{"formula": "cubanite (CuFe₂S₃)", "xc": "r²SCAN", "vibrational free energy at 50 K [meV atom⁻¹]": 40, "vibrational free energy at 100 K [meV atom⁻¹]": 37, "vibrational free energy at 200 K [meV atom⁻¹]": 21, "vibrational free energy at 298 K [meV atom⁻¹]": -4, "vibrational free energy at 600 K [meV atom⁻¹]": -124, "vibrational free energy at 1000 K [meV atom⁻¹]": -341}
{"formula": "monoclinic In₃AsTeSe₂", "sg": "Cm, No. 8", "case": "holes", "xc": "r2SCAN + SOC", "remark": "The undoped crystal's own electrons and holes change the coefficient by 10 μV/K or more up to 10¹⁹ per cm³ at 900 K, and the second set's often at heavier doping and lower temperature too. Those values hang on the gap, and on giving electrons and holes the same relaxation time. r2SCAN usually makes a gap too narrow. HSE06 gives these bands a gap of 1.10 eV", "Seebeck coefficient at 900 K and a carrier concentration of 1e+18 cm⁻³ [μV/K]": 54, "Seebeck coefficient at 900 K and a carrier concentration of 1e+19 cm⁻³ [μV/K]": 457, "Seebeck coefficient at 900 K and a carrier concentration of 1e+20 cm⁻³ [μV/K]": 277, "Seebeck coefficient at 900 K and a carrier concentration of 1e+21 cm⁻³ [μV/K]": 87}
{"formula": "tetragonal ordered Zr₂.₅Ti₀.₅Si₂", "sg": "P4/m, No. 83", "xc": "PBEsol+DMFT", "largest long-lived d-shell local moment in the paramagnetic state [μB]": 0.395, "maximum equal-time d-shell moment [μB]": 1.650, "ratio of the quasiparticle effective mass to the band mass": 1.108}
{"formula": "monoclinic Sc₃AsS", "sg": "P2₁/m, No. 11", "xc": "r²SCAN", "cell parameter a [Å]": 7.307, "lattice parameter b [Å]": 3.698, "unit cell dimension c [Å]": 7.598, "density [g/cm³]": 3.942, "mean nearest-neighbor separation [Å]": 2.592, "lattice angle β of the conventional cell [°]": 96.93}
{"formula": "γ-B", "expt.": "B (R-3m): electronic permittivity = 6.5 (Kramers-Kronig analysis of EELS loss function); B (phase not stated): refractive index = 3.4", "xc": "r2SCAN shifted to the HSE06 gap", "zero-frequency electronic refractive index": 3.22, "high-frequency dielectric constant": 10.4, "real refractive index (589 nm)": 3.65, "birefringence Δn at long wavelengths": 0.753, "Δn(589 nm)": 1.330, "direct optical absorption onset E_onset at 1 μm⁻¹ [eV]": 2.39}
{"formula": "orthorhombic TiVIr₂", "sg": "Cmcm, No. 63", "xc": "r²SCAN", "principal EFG component Vzz at the Ti site [×10²¹ V/m²]": 2.16, "EFG asymmetry (Ti)": 0.19, "absolute value of eQV_zz/h at the titanium nucleus [MHz]": 12.9, "position of the highest-frequency peak in the titanium NQR spectrum [MHz]": 2.76, "principal EFG component Vzz at the V site [×10²¹ V/m²]": -2.58, "EFG asymmetry (V)": 0.24}
{"formula": "orthorhombic Li₂CuRuF₈", "sg": "Cmmm, No. 65", "xc": "r²SCAN", "conduction-band effective mass along b [m₀]": 19, "electron effective mass along [100] [m₀]": 20}
{"formula": "LaIrGe", "sg": "P63/mmc", "case": "(11-20) surface, 8.5 Å film", "xc": "mBEEF", "vacuum work function [eV]": 3.9}
{"formula": "Ga2AlAs3", "sg": "I-4m2", "case": "+1.2% biaxial strain in the (001) plane", "xc": "r²SCAN", "cell parameter a [Å]": 4.061, "unit cell dimension c [Å]": 16.80, "density [g/cm³]": 4.688, "mean nearest-neighbor separation [Å]": 2.465, "d_min(Al–first shell) [Å]": 2.463, "longest center-to-vertex distance in the Al coordination polyhedron [Å]": 2.463}
{"formula": "tetragonal Ba₂LaZn", "sg": "P4mm, No. 99", "xc": "r²SCAN", "magnetic moment [Bohr magnetons per atom]": 0.0}
{"formula": "glassy Ti₁₄.₃Nb₁₂.₇Sc₃.₂Zr₁.₆O₆₈.₃", "xc": "r2SCAN+rVV10", "remark": "a learned potential made the glass; this method failed its lab check; its conductivities tend to be low", "Allen–Feldman thermal conductivity κAF at T = 600 K [W m⁻¹ K⁻¹]": 1.16}
{"formula": "La5Tl3", "sg": "I4/mcm", "xc": "r²SCAN", "La–La nearest-neighbor distance [Å]": 3.22, "Tl–Tl nearest-neighbor distance [Å]": 3.22, "first-neighbor distance r(La–Tl) [Å]": 3.32}